Computed values

crystal; space group; case; functional; remark; result; experiment
zincblende AlAs; F-43m; -0.75% equibiaxial strain in (001); DFT-LDA; -; "energy relative to the unstrained cell 0.915 meV/atom; mean in-plane stress, positive in tension -0.884 GPa"; -
Cs4Ti4Ge3O16; R3m; -; r²SCAN+rVV10; -; calculated band gap 3.80 eV; -
CdK4Sb2; R-3m; at the lattice parameters of K4CdAs2; DFT-LDA; -; calculated smallest direct gap 1.088 eV; -
CuCdBS3; C2; -; HSEsol; -; "calculated least direct gap 2.53 eV; density 4.59 g/cm³"; -
AuBaSi; P-6m2; -; r²SCAN; -; "density 7.37 g/cm³; energy above competing phases 48 meV/atom; cohesive energy 4.04 eV/atom; states at Fermi level 0.64 per eV per atom"; -
rutile (O2Ti); -; -; derived from G0W0@r²SCAN; -; calculated band gap by G0W0 3.38 eV; band gap = 3.0 eV (rutile, bulk)
CsRbPb2Br6; I-42m; -; r²SCAN+rVV10; -; "density-of-states mass of the electrons 0.57 mₑ; electron mass in the lightest direction 0.10 mₑ; electron mass in the heaviest direction 1.36 mₑ; electrons' distance to the next band at their edge 0.40 eV; density-of-states mass of the holes 0.27 mₑ; hole mass in the lightest direction 0.22 mₑ"; -
sphalerite-type CdSe; -; -; HSE; -; calculated least direct gap 1.49 eV; band gap = 1.7 eV (sphalerite, 300 K, direct)
CaTaO2N; Cc; -; r²SCAN; -; volume 12.5 Å³ per atom; -
bcc Na; -; -; rVV10; -; volume 34.7 Å³ per atom; volume = 37.98 Å³/atom (78 K, diffraction)
AlHfPt; P-62m; -; r²SCAN; -; formation energy -1.11 eV per atom; -
AsCrO3; P6322; -; r²SCAN+rVV10; -; bulk modulus 49 GPa; -
Mo2O11V2; C2/m; -; r²SCAN+rVV10; -; "density 3.93 g/cm³; energy above competing phases 32 meV/atom; cohesive energy 5.80 eV/atom"; -
Cu3Gd2Ni; Pmc21; -; GGA-PBE; -; volume 18.0 Å³ per atom; -
spinel N4Sn3; -; -; r²SCAN; -; "density 7.42 g/cm³; energy above competing phases 89 meV/atom; cohesive energy 4.05 eV/atom"; density = 7.42 g/cm³ (γ, spinel)
Al2Ge2Y; P-3m1; -; GGA-PBEsol; -; resistivity at 300 K of a square wire 8 nm wide 21.4 μΩ cm; -
C3Si2Ti; P3m1; -; PET-OMat-S (machine-learned potential); -; "lowest optical phonon at the zone centre (negative if imaginary) 122.8 cm⁻¹; mean lattice thermal conductivity at 300 K 102.6 W/(m K); lattice thermal conductivity across the c axis at 300 K 127.5 W/(m K); lattice thermal conductivity along the c axis at 300 K 52.76 W/(m K); mean lattice thermal conductivity at 300 K with a single isotope of each element 114.2 W/(m K)"; -
Co2CuNaO4; P63/mmc; -; r²SCAN; -; formation energy -1.35 eV per atom; -
IrZn; P63/mmc; -; r²SCAN; -; "density 15.43 g/cm³; cohesive energy 4.50 eV/atom; states at Fermi level 0.38 per eV per atom"; -
NbPa3S4; R-3m; -; r²SCAN; -; formation energy -1.49 eV per atom; -
AuO3P; R32; -; GGA-PBE; -; net magnetic moment 0.00 μB per atom; -
I3Sr2; P63mc; -; r²SCAN+rVV10; -; "density 4.66 g/cm³; energy above competing phases 10 meV/atom; cohesive energy 3.39 eV/atom"; -
B3N2P; Imm2; -; PBE+D3(BJ); doubtful: it includes the strain energy of another functional's geometry; formation energy -0.62 eV per atom; -
AsNiP; P21/c; -; r²SCAN; -; "density 6.08 g/cm³; energy above competing phases 17 meV/atom; cohesive energy 3.98 eV/atom; states at Fermi level 0.30 per eV per atom"; -